With r2SCAN, we obtain for SrCuGe (space group I41md) an electric field gradient V_zz at Sr of -1.95 ×10²¹ V/m², a Sr-site field-gradient asymmetry parameter of 0.42, a Sr NQCC (absolute value) of 14.4 MHz, a position of the highest-frequency peak in the strontium NQR spectrum of 2.36 MHz, an electric field gradient V_zz at Cu of 7.14 ×10²¹ V/m² and a Cu-site field-gradient asymmetry parameter of 0.22.

Calculations on Sr2Ag2BiSb (space group P-6m2) with HSE06 yield a calculated band gap E_g of 0.21 eV.

With r²SCAN+rVV10, we obtain for BiCdInBr6 (space group P-31c) an avg. Bader charge (Bi) of 1.52 e, an avg. Bader charge (Cd) of 1.09 e, an avg. Bader charge (In) of 0.78 e and an avg. Bader charge (Br) of -0.57 e.

With HSE06, we obtain for GaAl3O6 (space group R-3) an ion-clamped dielectric constant of 3.23, an index of refraction of 1.80, a birefringence of 0.013, an electronic zero-frequency reflectivity R(0) of 0.081 and an electronic polarizability of 8.95 Å³ per formula unit.

With r2SCAN, we obtain for LiMgAlF6 (space group P321) an elastic modulus c11 of 159 GPa, an elastic modulus c12 of 53.7 GPa, an elastic modulus c13 of 56.8 GPa, an elastic modulus c33 of 129 GPa, an elastic modulus c44 of 55.2 GPa and an elastic modulus c14 of 8.2 GPa.

With r²SCAN+rVV10, we obtain for TiO2-II (space group Pbcn) a mass per unit volume of 4.35 g/cm3, an energy above the convex hull of competing phases of -148 meV per atom and an atomization energy per atom of 6.92 eV atom⁻¹. In experiments on it, the density is 4.33 g/cm³ (columbite TiO2-II). In experiments on TiO2 (rutile, P42/mnm), the cohesive energy is 6.63 eV per atom.

Calculations on fcc Pt with vdW-DF2 yield a volume of 17.3 Å³ per atom. Experimentally, it has a volume of 15.09 Å³/atom (diffraction).

Calculations on BaIn2SnTe4 (space group P-421c) with r²SCAN+rVV10 yield a B_0 of 21 GPa.

Calculations on AgCuIn2S4 (space group I-42m) (for T = 300 K) with r2SCAN yield an a-axis lattice thermal conductivity of 2.9 W m⁻¹ K⁻¹, a lattice thermal conductivity along [010] of 2.9 W m⁻¹ K⁻¹ and a κ_lat (c axis) of 2.4 W m⁻¹ K⁻¹.

With r2SCAN, we obtain for IrPtP (space group P21/c) a Re(ε) at 633 nm of 6.0 and an imaginary dielectric function ε_2(633 nm) of 31.

With mBJ, we obtain for ordered CdS0.4Te0.6 (space group Imm2) a calculated band gap E_g of 1.48 eV.

Calculations on half-Heusler TaFeSb with r2SCAN yield a B_0 of 190 GPa.

Calculations on RhTeI (space group P21/m) with r²SCAN+rVV10 yield an E_form of -0.42 eV atom⁻¹.

With r²SCAN+rVV10, we obtain for P63/mmc TaS2(0001) on F-43m BN(110) (remark: this method failed a lab check: work of separation) a work of separation of 0.34 J/m2.

With r2SCAN, we obtain for Fr2NaScF6 (space group Fm-3m) an electric field gradient V_zz at Fr of 0.00 ×10²¹ V/m², an electric field gradient V_zz at Na of 0.00 ×10²¹ V/m², an electric field gradient V_zz at Sc of 0.00 ×10²¹ V/m², an electric field gradient V_zz at F of 3.26 ×10²¹ V/m² and a F-site field-gradient asymmetry parameter of 0.00.

With r2SCAN, we obtain for Al on Sc's site next to Mg on Sc's site in cubic Sc2O3 (space group Ia-3) an acceptor ionization energy (0/-) of 0.33 eV.

Calculations on Ba3Y4O9 (space group R3) with GAM yield a mean high-frequency relative permittivity of 4.082, an isotropically averaged refractive index n(λ → ∞) of 2.020 and a birefringence (n_e − n_o) of 0.020.

Calculations on SnVO4 (space group I41md) with r²SCAN+U yield a total magnetic moment per atom of 0.00 μB per atom.

Calculations on CB electrons in thortveitite-type Zn2P2O7 with r²SCAN + spin-orbit coupling yield a peak thermoelectric power factor per relaxation time at 300 K of 2.7 ×10¹⁰ W/(m K² s), a peak thermoelectric power factor per relaxation time at 600 K of 7.6 ×10¹⁰ W/(m K² s) and a peak thermoelectric power factor per relaxation time at 900 K of 14 ×10¹⁰ W/(m K² s).

Calculations on ordered Mg0.5Cd0.5CoTe2 (space group I-4m2) with HSE06 yield a DOS within ~0.2 eV of E_F of 0.208 states/eV per atom, a spin polarization around the Fermi energy of 88.57 % and a highest spin moment of any atom of 1.565 μB.

With r2SCAN, we obtain for the (10-17) surface of Mg2RhCu3 (space group R-3m) a work function φ of 3.90 eV.

Calculations on a substitutional europium impurity at the indium site in In2AlN3 (space group Cmc21) (in equilibrium with the competing phases the host would decompose into) with r²SCAN with HSE06 band edges (remark: further charges may be stable) yield an E_f(q = -1, E_F = E_VBM) of 3.22 eV.

With PBEsol, we obtain for Ge-III a second-order elastic constant C33 of 86.28 GPa, a second-order elastic constant C44 of 48.77 GPa, a Voigt-Reuss-Hill Poisson ratio ν_VRH of 0.189, an empirically estimated Vickers hardness of 7.134 GPa, an isotropic aggregate V_P of 4.577 km/s and a S-wave velocity of the polycrystalline material of 2.834 km/s. Measurements on Ge (Fd-3m) find a Poisson's ratio of 0.28, a Vickers hardness of 7.5 GPa (single crystal, 300 K) and a longitudinal speed of sound of 5.32 km/s. Measurements on Ge (cubic, Fd-3m) find a transverse speed of sound of 3.2 km/s.

Calculations on Cs2Na2HgSb2 (space group R-3m) (same cell size and shape as Cs2Na2HgAs2) with BLYP+D3(BJ) (remark: without LO-TO splitting) yield a highest-frequency Γ mode without LO–TO splitting of 216 cm^-1.